Computed values

Compound; Space group; measured; Functional; Result
wolframite InTaO4; P2/c; bulk modulus 179 GPa (powder, X-ray diffraction under pressure); rVV10; bulk modulus B0 169 GPa
FeCuZn2; No. 166; -; r2SCAN; "Drude plasma frequency 4.62 eV; Fermi velocity vF (rms) 5.04 ×10⁵ m/s; electrical resistivity times electron MFP 12.9 ×10⁻¹⁶ Ω m²; min. plasma freq. 3.16 eV; largest intraband plasma frequency 5.19 eV; best-axis ρλ 10.2 ×10⁻¹⁶ Ω m²"
CuFe2(AsO4)2(OH)2; No. 2; -; r2SCAN+U; "root-mean-square displacement of copper atoms along a at 298 K 0.102 Å; RMS atomic displacement (Cu, b axis, 298 K) 0.071 Å; Cu c-axis RMS displacement at 298 K 0.084 Å; root-mean-square displacement of iron atoms along a at 298 K 0.078 Å; RMS atomic displacement (Fe, b axis, 298 K) 0.074 Å; Fe c-axis RMS displacement at 298 K 0.077 Å"
Tl3NdBi2S6; No. 12; -; r2SCAN+rVV10; "first-neighbor distance r(Bi–S) 2.83 Å; first-neighbor distance r(Nd–S) 2.84 Å; first-neighbor distance r(Tl–S) 3.19 Å"